DFT results

rhombohedral sodium iron oxide Na3Fe4O8 (space group R-3m); r2SCAN+U; heat of formation -1.69 eV per atom
rhombohedral sodium cadmium phosphide NaCd4P3 (space group R-3m), temperature: 300; PET-OMAD, anharmonic (SCPH), at 300 K (on a structure that the potential relaxed and DFT didn't); SCPH atomic volume at 300 K using a machine learning interatomic potential 22.59 Å³/atom
tetragonal Ta5Ga3 intermetallic (space group I4/mcm); a learned potential, quasi-harmonic to first order, on a structure that the potential relaxed and DFT didn't; direction-averaged linear CTE at 300 K (MLIP) 7.6 ×10⁻⁶ K⁻¹; mean linear thermal expansion coefficient from 300 to 1000 K predicted by a machine-learning potential 7.8 ×10⁻⁶ K⁻¹; Grüneisen parameter γ at 300 K (MLIP) 1.79; thermal pressure coefficient αK_T at 300 K (MLIP) 4.24 MPa/K; MLIP-predicted coefficient of thermal expansion α_a at 300 K 6.1 ×10⁻⁶ K⁻¹; linear thermal expansivity parallel to b at T = 300 K (machine-learned force field) 6.1 ×10⁻⁶ K⁻¹
gallium(III) phosphide, at 1 GPa; GLLB-SC; orientationally averaged effective hole mass (harmonic average) 0.245 m₀ [experiment: GaP (sphalerite, F-43m) at ambient pressure: hole mass = 0.67 m_e]
trigonal Be1 Se1 Te1 Zn1 (space group P3m1), -1.5% biaxial strain in the (0001) plane; GW (G0W0 from PBE); calculated lowest direct bandgap 2.524 eV
BaCrO3 (space group P63/mmc), double counting: following, kelvin: 600; PBEsol+DMFT at 600 K; magnetic-ion contribution to the states at the poorer edge of the DMFT gap (0 if there is no gap or a wide band sets it) 0.0 %
trigonal ordered In0.75Al0.25N (space group P3m1); r2SCANh; calculated lowest direct bandgap 1.244 eV
orthorhombic Zr4FeAl2 intermetallic (space group Cmmm); DFT-r2SCAN (remark: the magnetic order is undecided); magnetic moment per atom 0.00 μ_B/atom
monoclinic O7 Te1 Th1 W1 (space group P2_1/c); DFT-r2SCAN; electron DOS mass 2.03 m₀; electron effective mass in the lightest direction 1.71 m₀; electron effective mass in the heaviest direction 4.14 m₀; energy of the next band above the CBM at the same k-point, relative to the CBM 0.12 eV; valence-band DOS effective mass 1.59 m₀; hole effective mass in the lightest direction 0.84 m₀
tetragonal rubidium europium telluride Rb8EuTe5 (space group I-4); DFT-PBE; density 3.28 g/cm3; energy above the convex hull of competing phases 64 meV/atom; cohesive energy of the solid 2.49 eV per atom
BaSr3FeO5 (space group Pmmm); r2SCAN+rVV10; V/N 16.6 Å³/atom
cubic rubidium hexachloroplumbate (space group Fm-3m); GW (G0W0 from PBE); calculated bandgap 2.87 eV
trigonal sodium zinc scandium oxide NaZn2ScO4 (space group P-3m1); a calculation of effective masses (r2SCAN on HSE06's structure, without spin-orbit coupling); avg. m_h* 1.81 m₀; electron DOS mass 0.35 m₀; electron effective mass in the lightest direction 0.32 m₀; electron effective mass in the heaviest direction 0.43 m₀; energy of the next band above the CBM at the same k-point, relative to the CBM 1.43 eV; valence-band DOS effective mass 3.54 m₀
Zr6CoTl2 (space group P-62m); DFT-r2SCAN; V/N 21.7 Å³/atom
orthorhombic As1 Rh1 S1 (space group Pmn2_1); DFT-r2SCAN; heat of formation -0.71 eV per atom
tetragonal F1 Lu1 Se1 (space group P4/nmm); DFT-r2SCAN; heat of formation -3.04 eV per atom
monoclinic Cl12 I8 Sn3 (space group C2); r2SCAN+rVV10 with independent particles and HSE06's gap, at 589 nm; optical birefringence at λ = 589 nm (provided ħω is below the direct bandgap) 1.837; refractive index n at 589 nm (below the direct band gap) 2.96
orthorhombic chromium vanadium oxide CrV2O5 (space group Cmc2_1); r2SCAN+U; maximum local magnetic moment 2.40 Bohr magnetons; magnetization 0.79 T; energy by which FM order is favored over the best competing order 14.4 meV per magnetic atom
monoclinic K1 Li1 O5 Si2 (space group P2_1); r2SCAN+rVV10; magnetic moment per atom 0.00 μ_B/atom
rhombohedral C2 Cs1 O6 V1 (space group R-3); DFT-r2SCAN; V/N 14.1 Å³/atom
zircon-type holmium orthovanadate; DFT-r2SCAN (remark: 4f moments left out); magnetic moment per atom 0.00 μ_B/atom
rhombohedral Li2 O6 Si1 Te1 (space group R3); DFT-r2SCAN; V/N 9.8 Å³/atom
cubic ordered Nb0.5Ta0.5Ru (space group Fm-3m); DFT (LDA); lowest zone-centre optic mode frequency (negative when imaginary) 100.3 cm⁻¹
rhombohedral B2 C1 Np1 (space group R-3m); DFT-r2SCAN; maximum local magnetic moment 3.07 Bohr magnetons; magnetization 0.00 T; absolute value of the spin polarization at E_F 0.0 %; energy by which FM order is favored over the best competing order -44 meV per magnetic atom [experiment: ordered moment = 1.05 μB (for Np, 4 K, 237Np Mössbauer spectroscopy)]
monoclinic Ba2 Cl1 Cs1 Ge1 S4 (space group P2_1/c); DFT-HSE06; calculated bandgap 3.79 eV [experiment: Ba2 Cl1 Cs1 Ge1 S4 (monoclinic): band gap = 3.33 eV]
aluminum-doped 4H-SiC with a doping concentration of 10^17.2 cm⁻³, annealed at 1200 °C after growth at 2000 °C, an anion share of 0.5 and a hydrogen pressure of 10^−1 bar; VASP (PBEsol with hybrid band edges) (remark: hydrogen from H2 or its compound with the anion, whichever gives it the lower chemical potential); log₁₀(p/cm⁻³) 15.31; log10 of the number of compensating elementary charges per cm³ 14.88; common logarithm of the solubility per cubic centimeter 20.01; supersaturation of the dopant -1.85 eV
trigonal calcium magnesium arsenide CaMg2As2 (space group P-3m1); DFT-PBEsol; static dielectric constant κ 15.7
orthorhombic Ba4 Br4 F1 N1 (space group I222); r2SCAN+rVV10; V/N 31.6 Å³/atom
rhombohedral Cl2 I1 Na1 (space group R-3m); r2SCAN+rVV10; magnetic moment per atom 0.00 μ_B/atom
tetragonal As1 Cu1 Hf1 Si1 (space group P4/nmm); DFT-r2SCAN; shear modulus G 81 GPa; elastic modulus (E) 203 GPa
rhombohedral Al3 Cl3 I12 La2 (space group R32); DFT-r2SCAN; heat of formation -1.36 eV per atom
Cs2CdIBr3 (space group P4/nmm); DFT-r2SCAN; V/N 41.1 Å³/atom